Simulation summary

We ran hybrid DFT (HSE06) on HfNbTaTiC4 in P-1, no. 2 (biaxial ε_∥ = -1.6%, (100) plane) and found that its atomic volume is 10.8 Å³/atom. We ran r2SCAN+rVV10 on Rb2K3US6 in C2/m, no. 12 and found that its atomic volume is 30.3 Å³/atom. We ran r2SCAN+rVV10 on LiInTe2 in P-3m1, no. 164 (+1.5% uniaxial strain parallel to [11-20]) and found that its atomic volume is 26.9 Å³/atom. When AuPN2 in Fdd2, no. 43 is calculated with DFT (r2SCAN), the atomic volume is 11.3 Å³/atom. We ran mBEEF on C15 TaCo2 in Fd-3m, no. 227 and found that its atomic volume is 12.5 Å³/atom. When TaCo2 (Fd-3m) is measured, the volume is 12.59 Å³/atom (diffraction). We ran rVV10 on C14H10B2Cl4O4 in P-1, no. 2 and found that its atomic volume is 11.8 Å³/atom. When MnPtS2O8 in C2/m is calculated with DFT (PBEsol), the atomic volume is 12.5 Å³/atom. When Sc4Bi2AsP in P2/m, no. 10 is calculated with DFT (r2SCAN), the atomic volume is 23.1 Å³/atom. We ran DFT (r2SCAN) on Li5Zn2Ni3In5O15 in Imm2, no. 44 and found that its atomic volume is 10.2 Å³/atom. We ran vdW-DF on CS2 in P42/mnm and found that its atomic volume is 27.2 Å³/atom. When Pd8As in Cmmm, no. 65 is calculated with DFT (r2SCAN), the atomic volume is 15.5 Å³/atom. We ran MACE-MPA-0 (machine-learned potential) on hexagonal Mn3Ge (-2.25% uniaxial strain parallel to [0001]) and found that its atomic volume is 11.7 Å³/atom. We ran DFT (r2SCAN) on In3NAs2 in P3m1 and found that its atomic volume is 23.9 Å³/atom. We ran r2SCAN+U+rVV10 on TlCdVBr6 in C2, no. 5 and found that its atomic volume is 31.9 Å³/atom. When Cs3(BH4)(B12H12) in P23 is calculated with DFT (r2SCAN), the atomic volume is 14.8 Å³/atom. We ran DFT (PBEsol) on ordered Ge0.25Si0.75 in P-4m2, no. 115 (under 6 GPa pressure) and found that its atomic volume is 19.6 Å³/atom.